Calculated properties

We ran r²SCAN+rVV10 on Sb2TeS2 (P21/c) (remark: without LO-TO splitting) and found that its top zone-centre optical mode is 337 cm⁻¹. When 1T-Nb2CS2 is calculated with optB86b-vdW, the magnetic moment is 0.00 μ_B/atom. When platinum (shear strain of +2.4% between the [110] and [001] directions) is calculated with BLYP, the DOS within ~0.2 eV of E_F is 2.044 states/eV per atom, the ⟨v_F⟩ is 3.664 10⁵ m/s, the Drude plasma energy ħω_p averaged over directions is 7.880 eV, the orientation-averaged ρλ product is 3.938 10⁻¹⁶ Ω m², the energy relative to the unstrained structure is 0.920 meV atom⁻¹ and the τ_shear is 1.055 GPa. In experiments on unstrained Pt (Fm-3m), the plasma energy is 5.15 eV (Drude fit by eye to infrared optical constants). When LaIrSi3 (I4mm) (biaxial ε_∥ = +1%, (001) plane) is calculated with PET-OMat-S (machine-learned potential), the average volume per atom is 18.5 Å³ per atom. Experiment gives unstrained LaIrSi3 (I4mm) a volume of 18.04 Å³/atom (diffraction).